Simulation summary

In2S3 in R-3c; DFT-PBEsol; calculated VBM–CBM gap 0.1 eV; vs observed: In2S3 (β, I41/amd): band gap 2.0 eV (direct)
AlH6La in R-3m, (0001) biaxial strain, ε∥ = +1%, ε⊥ = 0; MACE-MPA-0+D3(BJ) (machine-learned potential); softest optical mode frequency at q = 0 (negative if unstable) -251.5 cm^-1
HLi3S in P4/mbm; r²SCAN+rVV10; ΔHf -1.0 eV/atom
Ir2Mn in Pnma, double counting: fixed, kelvin: 600; PBEsol+DMFT at 600 K with a fixed double counting, paramagnetic; DMFT bandgap Eg in the PM phase 0.0 eV; DMFT mass renormalization 2.4; coefficient of the T-linear electronic heat capacity per formula unit in DMFT 20.6 mJ/(mol K²); largest long-lived local moment along one axis in paramagnetic DMFT 1.7 Bohr magnetons; largest DMFT instantaneous on-site magnetic moment (z component) 2.68 Bohr magnetons
gamma-BeF4Na2; r²SCAN+rVV10; ΔHf -3.3 eV/atom
wurtzite InAs in P63mc; DFT-PBEsol; elastic modulus C44 21.19 GPa; ν (Hill average) 0.299; Vickers hardness (empirical model) 3.882 GPa; longitudinal sound velocity vl (polycrystalline) 4.010 km/s; shear sound speed (polycrystalline) 2.146 km/s; Debye temperature from elastic constants 234.4 K; vs observed: InAs (F-43m): Poisson's ratio 0.28 (polycrystal), longitudinal speed of sound 4.28 km/s, transverse speed of sound 2.35 km/s; InAs (sphalerite, F-43m): Vickers hardness 3.3 GPa, Debye temperature 262 K (0 K)
B2Co3Y in P6/mmm; DFT-r2SCAN; net spin moment 0.0 μB per atom
CsRbTe in Pnma; DFT-HSE06; calculated VBM–CBM gap 2.8 eV
Ag2NiRh in P4/mmm; DFT-PBEsol (remark: without LO-TO splitting); ω_max(Γ) 234 cm^-1
Si2GeSn in Fmm2; DFT-PBEsol; mean atomic volume 25 Å^3/atom
Ruddlesden-Popper Sr2TiO4 in I4/mmm, -0.5% uniaxial strain along [001]; DFT-PBEsol (remark: without LO-TO splitting); ω_max(Γ) 565 cm^-1; vs observed: unstrained Sr2TiO4 (I4/mmm): highest zone-centre phonon 578 cm⁻¹ (powder, Raman)
Ge with 35% Si, doped with 10^20.12 cm⁻³ Ga and 10^20 cm⁻³ Sn, grown at 900 °C; VASP (PBEsol with hybrid band edges); log₁₀ of the valence-band hole concentration in cm⁻³ 20.12; base-10 logarithm of the equilibrium solubility in cm⁻³ 20.41; chemical-potential supersaturation -0.166 eV
VZn2 in Fd-3m; DFT-PBE; ΔHf 0.1 eV/atom
F3Ni in R-3; r²SCAN+U; calculated minimum direct band gap 1.60 eV
Ag2BiF7 in C2/c; r²SCAN+rVV10; mean atomic volume 16 Å^3/atom
AlN2W in P3m1; DFT-PBE; density of states N(E) averaged over approximately EF ± 0.2 eV 0.673 states/eV per atom; Fermi-surface average of vF 2.412 10⁵ m/s
Ba4Na2O11V2 in P-1; r²SCANh; ΔHf -2.7 eV/atom
PaMn2P2 in I4/mmm; DFT-r2SCAN; B0 143 GPa
Ag2Na in Fd-3m, under biaxial strain of +1% in the (001) plane; DFT-PBE; density of states N(E) averaged over approximately EF ± 0.2 eV 0.273 states/eV per atom; E_strained − E_unstrained 0.913 meV/atom; direction-averaged in-plane stress σip (positive for tension) 0.648 GPa
ordered Si0.5Ge0.5 in P-6m2; PET-MAD-S 1.6 (machine-learned potential); mean atomic volume 21 Å^3/atom
W3Ge2Si4 in C2/m, (100) surface, 16.0 Å film; DFT-PBEsol; density of states N(E) averaged over approximately EF ± 0.2 eV 0.525 states/eV per atom
SrMg2As2 in I4/mmm; DFT-r2SCAN; net spin moment 0.0 μB per atom
BeCa2Ge2O7 in P-42_1m; DFT-PBEsol; mean atomic volume 12 Å^3/atom
AlAs, under biaxial strain of +2% in the (111) plane; PET-MAD-S 1.6+D3(BJ) (machine-learned potential); E_strained − E_unstrained 8.841 meV/atom; direction-averaged in-plane stress σip (positive for tension) 3.023 GPa